PBEsol run on CaPb3 in Pm-3m finished: highest zone-centre vibration of the computed cell = 153.7 cm⁻¹
r2SCAN run on RaNi12B6 in Cmcm, (110) surface, no spin finished: surface energy = 1.79 J/m2
optB86b-vdW run on SrSiI in P-3m1, trigonal finished: net moment = 0.00 μB/atom
r²SCAN+U run on CrClF2 in I4_1/amd, tetragonal finished: energy of formation = -2.47 eV/atom
LAK run on Be2AlRh3 in P-3m1, trigonal finished: density of states within about 0.4 eV of the Fermi level = 0.313 states/eV per atom
PBEsol run on SrTiO3 in Amm2, at 4.5 GPa finished: mean electronic relative permittivity = 6.317, long-wavelength refractive index (mean over directions) = 2.513; vs experimental value: SrTiO3 (Pm-3m) at ambient pressure: electronic permittivity 6.2 (from n squared); SrTiO3 (phase not stated) at ambient pressure: refractive index 2.38 (4.2 to 300 K)
r2SCAN run on YHfHgGa2 in Pmc21, no spin finished: energy of formation = -0.51 eV/atom
r²SCAN+rVV10 run on RbSbO3 in R-3, rhombohedral finished: bulk modulus = 76 GPa
PW91 run on zinc-blende GaP in F-43m, cubic finished: hole mass (harmonic mean over directions) = 0.210 m_e; vs experimental value: hole mass 0.67 m_e (300 K)
PET-OMat-S (machine-learned potential) run on B2 SiRu finished: energy of formation = -0.62 eV/atom; vs experimental value: SiRu (phase not stated): formation enthalpy -67 kJ/mol (298 K)
r2SCAN run on YRh2Ga2 in I4/mmm, tetragonal finished: net moment = 0.00 μB/atom
LDA run on (101)-oriented CuAl2-type Zr2Fe surface, 4.2 Å thick layer (remark: doubtful: it includes the strain energy of another functional's geometry) finished: surface energy = 1.97 J/m2
r2SCAN run on MoNiZn in F-43m finished: energy of formation = 0.19 eV/atom
PBE run on B1 RbF (remark: without LO-TO splitting) finished: top optical phonon = 132 cm-1; vs experimental value: highest zone-centre phonon 156 cm⁻¹ (far-infrared reflection)
PBEsol run on (11-20)-oriented hexagonal InN surface, 7.1 Å thick layer finished: mean distance to the nearest neighbour = 2.093 Å, distance between the film's outermost nuclei = 5.384 Å, shortest distance between two atoms = 2.058 Å
VASP (PBEsol with hybrid band edges) run on Al-doped 4H-SiC (10^20.25 cm⁻³) grown at 1750 °C with an anion share of 0.8 finished: log10 of the holes per cm³ = 17.48, acceptor level = 0.354 eV, log10 of the compensating charge per cm³ = 18.61, supersaturation = 0.358 eV